Simulation summary

lithium copper cadmium chloride (Li₂CuCdCl₆) (C2/c, No. 15) by r2SCAN+U => E above hull 49 meV per atom, crystal density 3.02 g/cm^3
dibarium germanate (P2₁/c, No. 14) by r2SCAN meta-GGA => E above hull 0.0 meV per atom, atomization energy per atom 5.48 eV per atom, crystal density 5.72 g/cm^3; vs experimental value: Ba2GeO4 (orthorhombic, Pnma): density 5.71 g/cm³
rubidium sodium neptunium oxide (Rb₄NaNp₃O₁₂) (Im3̄m, No. 229) by r2SCAN meta-GGA => E above hull 0.0 meV per atom, atomization energy per atom 5.27 eV per atom, crystal density 6.49 g/cm^3, formation energy with SOC -2.748 eV per atom
rubidium triiodide (Pnma, No. 62) by r2SCAN+rVV10 => E above hull 0.0 meV per atom, atomization energy per atom 2.20 eV per atom, crystal density 4.52 g/cm^3, formation energy with SOC -0.895 eV per atom; vs experimental value: formation enthalpy -0.8976 eV/atom (298.15 K, National Bureau of Standards evaluation of solid-state cell and decomposition-pressure data)